First-principles data

Calculations on ZnMn2MoO6 in R3 with r2SCAN+U yield a maximum local moment m_max of 4.12 Bohr magnetons, a saturation magnetization of 0.00 T and an energy of the lowest non-ferromagnetic order relative to the ferromagnetic state of -12.3 meV per magnetic atom. Calculations on NiMnS2 in Pna21 with r2SCAN+rVV10 yield a maximum local moment m_max of 4.00 Bohr magnetons, a saturation magnetization of 0.47 T and an energy of the lowest non-ferromagnetic order relative to the ferromagnetic state of 40 meV per magnetic atom. Calculations on CeIr2Ge2 in P4/nmm with GGA-PBE yield a maximum local moment m_max of 0.55 Bohr magnetons, a saturation magnetization of 0.00 T, a magnitude of the spin polarization at the Fermi level of 0.0 % and an energy of the lowest non-ferromagnetic order relative to the ferromagnetic state of -1 meV per magnetic atom. Calculations on Sr2FeSnO6 in P21/c with r2SCAN+U yield a maximum local moment m_max of 3.55 Bohr magnetons, a saturation magnetization of 0.38 T, a magnitude of the spin polarization at the Fermi level of 100 % and an energy of the lowest non-ferromagnetic order relative to the ferromagnetic state of 28 meV per magnetic atom. With r2SCAN+U, we obtain for CdFeMo2O8 in I-4 a maximum local moment m_max of 3.61 Bohr magnetons, a saturation magnetization of 0.00 T and an energy of the lowest non-ferromagnetic order relative to the ferromagnetic state of -1.5 meV per magnetic atom. With r²SCAN, we obtain for Sr4CoO5 in Pmmn a maximum local moment m_max of 2.32 Bohr magnetons, a saturation magnetization of 0.00 T and an energy of the lowest non-ferromagnetic order relative to the ferromagnetic state of -39.3 meV per magnetic atom. With r²SCAN, we obtain for LaCoSn2 in Cmcm a maximum local moment m_max of 1.32 Bohr magnetons, a saturation magnetization of 0.00 T, a magnitude of the spin polarization at the Fermi level of 0.0 % and an energy of the lowest non-ferromagnetic order relative to the ferromagnetic state of -113 meV per magnetic atom. Calculations on K2TcOF4 in P4/mmm with r²SCAN yield a maximum local moment m_max of 1.67 Bohr magnetons and a saturation magnetization of 0.26 T. With r²SCAN, we obtain for CaNi3Pt2 in P6/mmm a maximum local moment m_max of 0.76 Bohr magnetons, a saturation magnetization of 0.30 T, a magnitude of the spin polarization at the Fermi level of 58 % and an energy of the lowest non-ferromagnetic order relative to the ferromagnetic state of 18.5 meV per magnetic atom. Calculations on Li11Co7Mn2O20 in P-1 with r2SCAN+U yield a maximum local moment m_max of 2.56 Bohr magnetons, a saturation magnetization of 0.00 T and an energy of the lowest non-ferromagnetic order relative to the ferromagnetic state of -2 meV per magnetic atom. Measurements on Mn2O3 (Pbca) find an ordered moment of 3.1 μB (for Mn, 2 K, neutron powder diffraction). With r2SCAN+U, we obtain for Mn2O3 in Imm2 a maximum local moment m_max of 3.41 Bohr magnetons, a saturation magnetization of 1.71 T, a magnitude of the spin polarization at the Fermi level of 100 % and an energy of the lowest non-ferromagnetic order relative to the ferromagnetic state of 35 meV per magnetic atom. With B3LYP, we obtain for Ac2NiMnO6 in R-3 a maximum local moment m_max of 2.68 Bohr magnetons, a saturation magnetization of 0.47 T and an energy of the lowest non-ferromagnetic order relative to the ferromagnetic state of 30 meV per magnetic atom.